DFT results

r2SCAN run on orthorhombic Sc8Mg [Fmmm] finished: 44 component of the elastic stiffness tensor in Voigt notation = 45.1 GPa, 55 component of the elastic stiffness tensor in Voigt notation = 44.9 GPa, 66 component of the elastic stiffness tensor in Voigt notation = 46.6 GPa
r²SCAN+U run on monoclinic Fe2TiO4 (iron orthotitanate) [C2/c] finished: 11 component of the elastic stiffness tensor in Voigt notation = 235 GPa, 12 component of the elastic stiffness tensor in Voigt notation = 139 GPa, 13 component of the elastic stiffness tensor in Voigt notation = 106 GPa, 22 component of the elastic stiffness tensor in Voigt notation = 261 GPa, 23 component of the elastic stiffness tensor in Voigt notation = 110 GPa, 33 component of the elastic stiffness tensor in Voigt notation = 254 GPa
r2SCAN run on BaLu2O4 [Cmcm] finished: 11 component of the elastic stiffness tensor in Voigt notation = 269 GPa, 12 component of the elastic stiffness tensor in Voigt notation = 67.4 GPa, 13 component of the elastic stiffness tensor in Voigt notation = 63.2 GPa, 22 component of the elastic stiffness tensor in Voigt notation = 212 GPa, 23 component of the elastic stiffness tensor in Voigt notation = 116 GPa, 33 component of the elastic stiffness tensor in Voigt notation = 221 GPa
r2SCAN run on LiUO2(BO3) [P21/c] finished: 44 component of the elastic stiffness tensor in Voigt notation = 43.6 GPa, 55 component of the elastic stiffness tensor in Voigt notation = 27.1 GPa, 66 component of the elastic stiffness tensor in Voigt notation = 34.5 GPa, 15 component of the elastic stiffness tensor in Voigt notation = 4.1 GPa, 25 component of the elastic stiffness tensor in Voigt notation = 4.0 GPa, 35 component of the elastic stiffness tensor in Voigt notation = -38.0 GPa
r2SCAN run on tetragonal MoPt4 [I4/m] finished: 11 component of the elastic stiffness tensor in Voigt notation = 422 GPa, 12 component of the elastic stiffness tensor in Voigt notation = 203 GPa, 13 component of the elastic stiffness tensor in Voigt notation = 227 GPa, 33 component of the elastic stiffness tensor in Voigt notation = 411 GPa, 44 component of the elastic stiffness tensor in Voigt notation = 148 GPa, 66 component of the elastic stiffness tensor in Voigt notation = 110 GPa
r2SCAN run on monoclinic YFe11Si [C2/m] finished: 11 component of the elastic stiffness tensor in Voigt notation = 240 GPa, 12 component of the elastic stiffness tensor in Voigt notation = 93.0 GPa, 13 component of the elastic stiffness tensor in Voigt notation = 82.4 GPa, 22 component of the elastic stiffness tensor in Voigt notation = 227 GPa, 23 component of the elastic stiffness tensor in Voigt notation = 107 GPa, 33 component of the elastic stiffness tensor in Voigt notation = 176 GPa
r²SCAN+rVV10 run on hexagonal Ba2CuAuAs2 [P-6m2] finished: 11 component of the elastic stiffness tensor in Voigt notation = 119 GPa, 12 component of the elastic stiffness tensor in Voigt notation = 42.7 GPa, 13 component of the elastic stiffness tensor in Voigt notation = 36.0 GPa, 33 component of the elastic stiffness tensor in Voigt notation = 83.3 GPa, 44 component of the elastic stiffness tensor in Voigt notation = 33.9 GPa
r²SCAN+U run on triclinic W2O2(PO4)(P2O7) [P-1] finished: 44 component of the elastic stiffness tensor in Voigt notation = 41.1 GPa, 55 component of the elastic stiffness tensor in Voigt notation = 27.1 GPa, 66 component of the elastic stiffness tensor in Voigt notation = 26.2 GPa, 14 component of the elastic stiffness tensor in Voigt notation = 16.1 GPa, 15 component of the elastic stiffness tensor in Voigt notation = 5.7 GPa, 16 component of the elastic stiffness tensor in Voigt notation = 1.8 GPa
r²SCAN+U run on triclinic ZnVO3 [P-1] finished: 44 component of the elastic stiffness tensor in Voigt notation = 45.9 GPa, 55 component of the elastic stiffness tensor in Voigt notation = 29.9 GPa, 66 component of the elastic stiffness tensor in Voigt notation = 103 GPa, 14 component of the elastic stiffness tensor in Voigt notation = -8.4 GPa, 15 component of the elastic stiffness tensor in Voigt notation = -54.5 GPa, 16 component of the elastic stiffness tensor in Voigt notation = 1.4 GPa
r²SCAN+U run on rhombohedral SrBi3Fe3TiO12 [R3] finished: 15 component of the elastic stiffness tensor in Voigt notation = 0.8 GPa
r2SCAN run on triclinic BaBi6O4(PO4)4 [P-1] finished: 44 component of the elastic stiffness tensor in Voigt notation = 46.5 GPa, 55 component of the elastic stiffness tensor in Voigt notation = 39.6 GPa, 66 component of the elastic stiffness tensor in Voigt notation = 29.2 GPa, 14 component of the elastic stiffness tensor in Voigt notation = 5.2 GPa, 15 component of the elastic stiffness tensor in Voigt notation = -22.6 GPa, 16 component of the elastic stiffness tensor in Voigt notation = -3.1 GPa
r2SCAN run on monoclinic Y2Ir2Si [C2/c] finished: 44 component of the elastic stiffness tensor in Voigt notation = 31.9 GPa, 55 component of the elastic stiffness tensor in Voigt notation = 50.5 GPa, 66 component of the elastic stiffness tensor in Voigt notation = 50.1 GPa, 15 component of the elastic stiffness tensor in Voigt notation = -18.6 GPa, 25 component of the elastic stiffness tensor in Voigt notation = 11.9 GPa, 35 component of the elastic stiffness tensor in Voigt notation = -12.4 GPa
r2SCAN run on Mg2SiO4 [Fd-3m] finished: 11 component of the elastic stiffness tensor in Voigt notation = 344 GPa, 12 component of the elastic stiffness tensor in Voigt notation = 115 GPa, 44 component of the elastic stiffness tensor in Voigt notation = 140 GPa [measured: C11 = 327 GPa (single crystal, Brillouin scattering), C12 = 114 GPa (ringwoodite (γ), single crystal, Brillouin scattering), C44 = 131 GPa (ringwoodite (γ), single crystal, Brillouin scattering)]
r2SCAN run on trigonal YCu2AgP2 [P-3m1] finished: 11 component of the elastic stiffness tensor in Voigt notation = 223 GPa, 12 component of the elastic stiffness tensor in Voigt notation = 78.7 GPa, 13 component of the elastic stiffness tensor in Voigt notation = 64.4 GPa, 33 component of the elastic stiffness tensor in Voigt notation = 111 GPa, 44 component of the elastic stiffness tensor in Voigt notation = 32.4 GPa, 14 component of the elastic stiffness tensor in Voigt notation = 21.3 GPa
r2SCAN run on trigonal Pd7Au2 [P-31m] finished: 11 component of the elastic stiffness tensor in Voigt notation = 264 GPa, 12 component of the elastic stiffness tensor in Voigt notation = 141 GPa, 13 component of the elastic stiffness tensor in Voigt notation = 129 GPa, 33 component of the elastic stiffness tensor in Voigt notation = 266 GPa, 44 component of the elastic stiffness tensor in Voigt notation = 40.6 GPa, 15 component of the elastic stiffness tensor in Voigt notation = 19.8 GPa
r2SCAN run on tetragonal Pd5Ag2Sb [I4/mmm] finished: 11 component of the elastic stiffness tensor in Voigt notation = 190 GPa, 12 component of the elastic stiffness tensor in Voigt notation = 116 GPa, 13 component of the elastic stiffness tensor in Voigt notation = 138 GPa, 33 component of the elastic stiffness tensor in Voigt notation = 176 GPa, 44 component of the elastic stiffness tensor in Voigt notation = 65.1 GPa, 66 component of the elastic stiffness tensor in Voigt notation = 39.8 GPa